With GW (G0W0@r²SCAN), we obtain for tetragonal Sr(HF2)F (P4/nmm) (start: r²SCAN) a calculated band gap of 11.67 eV.
With DFT-LDA, we obtain for NaCl-type scandium antimonide (under an applied pressure of 1.5 GPa) a density of states within about 0.2 eV of the Fermi level of 0.184 states/eV per atom and a mean Fermi velocity of 7.088 10⁵ m/s.
With r²SCAN, we obtain for orthorhombic SmSF (Amm2) a formation energy of -3.36 eV per atom.
Calculations on zinc-blende AlAs (F-43m) (+1.5% uniaxial strain along [110]) with GGA-PBEsol yield a volume of 23.1 Å³ per atom. When unstrained AlAs (F-43m) is measured, the volume is 22.67 Å³/atom (diffraction).
With evGW0, we obtain for tetragonal LiF·2H2O (I-42d) a calculated band gap of 11.37 eV.
Calculations on rhombohedral La2SnI2 (R-3m) with r²SCAN+rVV10 yield a volume of 40.1 Å³ per atom.
With GGA-PBEsol, we obtain for tetragonal K2HCl (P4/mmm) a shear modulus (Hill average) of 10.47 GPa, a Young's modulus (Hill average) of 26.23 GPa, a highest zone-centre vibration of the computed cell of 469.5 cm⁻¹, an energy of mixing from KCl and KH in the Fm-3m structure of 32.34 meV/atom, a Poisson's ratio (Hill average) of 0.253 and a longitudinal speed of sound in a polycrystal of 4.270 km/s.
Calculations on the (11-1) surface of monoclinic CsCu(OH)2 (P2_1/c) with r²SCAN+rVV10 yield a surface energy of 0.24 J/m².
Calculations on trigonal TlGa(SeO4)2 (P321) with r²SCAN yield a density of 5.00 g/cm³, an energy above competing phases of 58 meV/atom and a cohesive energy of 3.70 eV/atom.
With r²SCAN, we obtain for hexagonal KNbTe2 (P6_3/mmc) a density of 5.66 g/cm³ and a cohesive energy of 3.74 eV/atom.
With GGA-PBEsol, we obtain for zinc-blende InSb (F-43m) (at 6 GPa) a calculated smallest direct gap of 0.259 eV. In experiments on InSb (sphalerite, F-43m) at ambient pressure, the band gap is 0.17 eV (300 K, direct).
Calculations on hexagonal LuCuIn (P-62m) (element: H) with r²SCAN yield a mean binding energy of H in the voids of 0.62 eV per atom, a swelling on filling with H of 0.8 %, a H atoms taken up per formula unit of 0.67, an energy above rivals once filled with H of 6 meV per atom and a size of the change of volume for each H atom added of 0.7 Å³.
Calculations on fluorite-type strontium chloride with GGA-PBEsol (remark: without LO-TO splitting) yield a highest zone-center phonon of 180 cm⁻¹.
Calculations on tetragonal Tl2CdGeTe4 (I-42m) with r²SCAN+rVV10 yield a density of 7.24 g/cm³ and a cohesive energy of 2.84 eV/atom.
With PET-OMat-S (machine-learned potential), we obtain for tetragonal Ti2NbC2N (I4mm) an elastic constant C44 of 142.7 GPa, a Poisson's ratio (Hill average) of 0.242, a longitudinal speed of sound in a polycrystal of 9.034 km/s, a transverse speed of sound in a polycrystal of 5.272 km/s and an elastic Debye temperature of 795.3 K.
Calculations on KLiSe (P4/nmm) (+1.5% biaxial strain in the (110) plane, other dimensions held) with HSE yield a calculated band gap of 3.52 eV.
With GGA-PBE, we obtain for Cs3RbAu4 (Pm-3m) a volume of 49.9 Å³ per atom.
With r²SCAN, we obtain for trigonal KLiCd2Bi2 (P-3m1) a density of 6.34 g/cm³, an energy above competing phases of 16 meV/atom, a cohesive energy of 1.90 eV/atom and a states at Fermi level of 0.05 per eV per atom.
With GGA-PBEsol, we obtain for orthorhombic tantalum arsenide (TaAs) (Fdd2) (remark: doubtful: the gap is so narrow that the bands may be crossed or inverted) a calculated band gap of 0.05 eV.
With GGA-PBEsol, we obtain for tetragonal HfTaC2 (P4/mmm) (1/1 SL) a resistivity from phonons at 300 K (along c) of 12.50 μΩ cm, an electron-phonon coupling constant λ of 0.553 and an electrons' mean free path at 300 K of 6.986 nm.
With r²SCAN, we obtain for ScHCl2 (P63/mmc) a density of 2.75 g/cm³, an energy above competing phases of 5 meV/atom and a cohesive energy of 4.08 eV/atom.
Calculations on trigonal YSbI6 (P312) with PBE+D3 yield a calculated band gap of 2.39 eV.
Calculations on half-Heusler ScPtSb with r²SCAN yield a volume of 21.4 Å³ per atom.
Calculations on KCrF3 (P3121) (transition: Curie) with r²SCAN+U fit to orders, mean field yield a mean-field Curie temperature by the fit to orders of 142 K.